1. Hg<sub>2</sub>MoO<sub>4</sub> in I222, no. 23: hybrid DFT (HSE06) theoretical least direct gap 3.13 eV
2. Ga(NH3)H3 in P21/m: HSE06+D3 theoretical least direct gap 6.01 eV, density 1.81 g/cm³, energy above competing phases 28 meV/atom
3. (CNCl)(CCl4) in P3m1: r²SCAN+D4 theoretical least direct gap 4.31 eV
4. GeI<sub>3</sub>Rb in Pnma, no. 62: hybrid DFT (HSE06) theoretical least direct gap 2.85 eV
5. KLi<sub>2</sub>Sb in R-3m, no. 166: r²SCANh theoretical least direct gap 1.45 eV, density 2.60 g/cm³, energy above competing phases 7 meV/atom
6. Br<sub>14</sub>Pb<sub>5</sub>Sr<sub>3</sub>Te in P2<sub>1</sub>/m, no. 11: HSE06+D3 theoretical least direct gap 2.58 eV, density 6.20 g/cm³, energy above competing phases 23 meV/atom
7. AsPZn in P2<sub>1</sub>, no. 4: hybrid DFT (HSE06) theoretical least direct gap 2.29 eV, density 4.19 g/cm³
8. NiO<sub>3</sub>Sc in R3, no. 146: r²SCAN+U+rVV10 theoretical least direct gap 0.95 eV
9. BaTaO2N in Cc: hybrid DFT (HSE06) theoretical least direct gap 2.47 eV, theoretical band gap with spin-orbit coupling 2.39 eV; vs experiment: BaTaO2N (cubic perovskite, Pm-3m): band gap = 1.8 eV (powder, diffuse reflectance)
10. S<sub>2</sub>Sb<sub>2</sub>Se in Pnma, no. 62: hybrid DFT (HSE06) theoretical least direct gap 1.86 eV; vs experiment: S2Sb2Se (alloy, Pnma): band gap = 1.42 eV (film, optical transmission)
11. HfOS in P2<sub>1</sub>3, no. 198: hybrid DFT (HSE06) theoretical least direct gap 4.78 eV
12. delta-GaSe in P63mc: hybrid DFT (HSE06) theoretical least direct gap 1.88 eV; vs experiment: GaSe (P63mc): band gap = 2.3 eV (film, 3 layers, 77 K, scanning tunnelling spectroscopy)
13. Eu<sub>3</sub>F<sub>3</sub>NaO<sub>2</sub> in R3m, no. 160: DFT (PBE) theoretical least direct gap 0.05 eV
14. C<sub>2</sub>CuK<sub>2</sub>O<sub>6</sub> in C2/m, no. 12: DFT (r2SCAN) theoretical least direct gap 1.29 eV
15. Tl2Ba(SeO4)2 in R-3m: DFT (r2SCAN) theoretical least direct gap 4.55 eV
16. BCuS<sub>2</sub> in P2<sub>1</sub>/c, no. 14: hybrid DFT (HSE06) theoretical least direct gap 2.97 eV; vs experiment: BCuS2 (I-42d): optical gap = 3.61 eV (at an unstated temperature, by diffuse reflectance, on a powder)
17. F<sub>6</sub>KLiTi in P4/nmm, no. 129, nonmagnetic calculation: r²SCAN+U theoretical least direct gap 5.30 eV
18. K<sub>4</sub>MgO<sub>12</sub>Te<sub>3</sub> in P1, no. 1: hybrid DFT (HSE06) theoretical least direct gap 3.15 eV
19. K3CaMgSbO6 in C2: hybrid DFT (HSE06) theoretical least direct gap 4.93 eV
20. Li2MgSnTe4 in I-4: hybrid DFT (HSE06) theoretical least direct gap 2.17 eV, theoretical band gap with spin-orbit coupling 1.71 eV
21. F<sub>2</sub>MnO<sub>5</sub>Ta<sub>2</sub> in I-4m2, no. 119: r²SCAN+U theoretical least direct gap 2.72 eV
22. BiF<sub>6</sub>KPb in P-6, no. 174: r²SCANh theoretical least direct gap 6.16 eV, density 7.03 g/cm³
23. GaNaS<sub>2</sub> in I-42d, no. 122: DFT (PBEsol) theoretical least direct gap 2.60 eV
24. tetragonal perovskite CdF<sub>3</sub>K: hybrid DFT (HSE06) theoretical least direct gap 5.34 eV
25. Ca2SeI2 in P-3m1: hybrid DFT (HSE06) theoretical least direct gap 4.52 eV
26. RbSbS2 in P-1: hybrid DFT (HSE06) theoretical least direct gap 2.73 eV
27. NaNi<sub>2</sub>S<sub>3</sub> in R-3m, no. 166: hybrid DFT (HSE06) theoretical least direct gap 1.38 eV
28. InKO<sub>2</sub> in R-3m, no. 166: hybrid DFT (HSE06) theoretical least direct gap 3.87 eV
29. BeF<sub>5</sub>MgNa in C2/c, no. 15: hybrid DFT (HSE06) theoretical least direct gap 9.53 eV
30. Bi<sub>2</sub>MgTe<sub>4</sub> in R-3m, no. 166: hybrid DFT (HSE06) theoretical least direct gap 1.32 eV
31. F<sub>3</sub>Mn in C2/c, no. 15: r²SCAN+U theoretical least direct gap 0.66 eV
32. InKMgSb<sub>2</sub> in I-4m2, no. 119: HSEsol theoretical least direct gap 0.63 eV, density 4.41 g/cm³, energy above competing phases 33 meV/atom